B1 Cu1 Hg2 Se4 (#82) / r2SCAN meta-GGA / single-axis rms displacement u$_{rms}$ (Cu, 298 K): 0.134 Å / single-axis rms displacement u$_{rms}$ (Hg, 298 K): 0.163 Å / single-axis rms displacement u$_{rms}$ (B, 298 K): 0.098 Å / single-axis rms displacement u$_{rms}$ (Se, 298 K): 0.107 Å
As4 Be2 Si1 Sn1 (#82), Eu$_{\mathrm{Sn}}$, in the growth environment that most promotes this defect / r2SCAN with HSE06 band edges / formation energy for E$_{F}$ in the middle of the band gap: 2.57 eV
Ca1 Pt1 Si1 (#14) / r2SCAN meta-GGA / C$_{46}$: -1.8 GPa
C1 Te1 Ti2 (#194) / r2SCAN meta-GGA / electronic density of states N(E$_{F}$) with SO coupling: 0.32 per eV per atom
In2O3 (R-3) / HSE06 hybrid DFT / calculated E$_{g}$^dir: 2.62 eV / calculated energy gap including spin-orbit interaction: 2.58 eV / density ρ: 7.05 g cm⁻³ / E$_{hull}$ (compound itself excluded from the hull): 42 meV per atom; vs observed: In2O3 (bixbyite, Ia-3): band gap 2.9 eV; In2O3 (cubic bixbyite, Ia-3): band gap 2.7 eV (single crystal, photoemission); In2O3 (cubic, Ia-3): density 7.18 g/cm³ (298 K)
Sb4 Se5 Te1 (#8) / r2SCAN+rVV10 (remark: doubtful: the gap is so narrow that the bands may be inverted) / m$_{e}$*: 0.42 mₑ
Ba2 Pd1 Pt1, (100)-oriented film, about 11 Å thick, orientation given in the ordered crystal's axes, with gold in place of the outermost palladium / DFT (PBEsol) / work function φ: 2.64 eV
Ni3 O14 P4 Pb1 (#14) / r2SCAN+U / E(VB) − E(VB−1) in the spin channel of the valence-band maximum: 0.07 eV